Within DFT-r2SCAN, Na₂CuO₃ (#2) (ISPIN = 1) is found to have a volume per atom of 11.7 Å^3/atom. Within GFN1-xTB (tight binding), zinc-blende indium(III) phosphide (#216) (under 1 GPa) is found to have a volume per atom of 26.3 Å^3/atom. In the lab, InP (F-43m) at ambient pressure shows a volume of 25.03 Å³/atom (diffraction). BaCaZr₂O₆ (#146) was studied in DFT-r2SCAN, where its volume per atom equals 14.1 Å^3/atom. Within DFT-r2SCAN, AlB2-type zirconium boride is found to have a volume per atom of 10.3 Å^3/atom. Measurements on it find a volume of 10.18 Å³/atom (diffraction). Within DFT-r2SCAN, LiBeN (I-4) is found to have a volume per atom of 7.1 Å^3/atom. As measured, LiBeN (P21/c) has a volume of 8.58 Å³/atom (diffraction). KNiAu₃(CN)₆ (#149) was studied in DFT-r2SCAN, where its volume per atom equals 18.1 Å^3/atom. Within PET-OMAD-S (machine-learned potential), Ir₂CuAl (#123) is found to have a volume per atom of 13.0 Å^3/atom. YCu₂TlP₂ (#164) was studied in BEEF-vdW, where its volume per atom equals 20.4 Å^3/atom. rock-salt calcium sulphide was studied in DFT-PBEsol, where its volume per atom equals 22.4 Å^3/atom. In experiments on it, the volume is 23.03 Å³/atom (diffraction). RaPt2 (P6/mmm) was studied in DFT-PBE, where its volume per atom equals 27.6 Å^3/atom. GeHCl₃ (#14) was studied in r2SCAN+D4, where its volume per atom equals 25.7 Å^3/atom. YCo₃O₆ (#12) was studied in DFT-r2SCAN, where its volume per atom equals 10.7 Å^3/atom. Co3RuO6 (R3) was studied in r2SCAN+U, where its volume per atom equals 9.9 Å^3/atom. Cs3Au3As2 (Cmce) was studied in r2SCAN+rVV10, where its volume per atom equals 34.0 Å^3/atom. Within DFT-PBEsol, half-Heusler ScPdSb is found to have a volume per atom of 20.7 Å^3/atom. Ti₄ZnInC₂ (#187) was studied in DFT-r2SCAN, where its volume per atom equals 14.5 Å^3/atom. Within r2SCAN+U, BiCo₂F₉ (#5) is found to have a volume per atom of 13.7 Å^3/atom. Within DFT-PBE, thorium oxydifluoride (ThOF₂) (#194) is found to have a volume per atom of 13.2 Å^3/atom. TiNbC2 (P4/mmm) was studied in revTPSS, where its volume per atom equals 10.7 Å^3/atom. barium digermanide (BaGe₂) (#164) was studied in r2SCAN+D3(BJ), where its volume per atom equals 27.4 Å^3/atom. When BaGe2 (I41/amd) is measured, the volume is 27.76 Å³/atom (diffraction). AcCuBi₂ (#129) was studied in DFT-PBEsol, where its volume per atom equals 27.5 Å^3/atom. CaMo₂As₂ (#139) was studied in DFT (LDA), where its volume per atom equals 19.0 Å^3/atom. Within DFT-PBE, B2 RuGa (under 3 GPa) is found to have a volume per atom of 13.8 Å^3/atom. Measurements on RuGa (Pm-3m) at ambient pressure find a volume of 13.64 Å³/atom (diffraction). Within DFT-r2SCAN, YNi₄B (#191) is found to have a volume per atom of 12.2 Å^3/atom.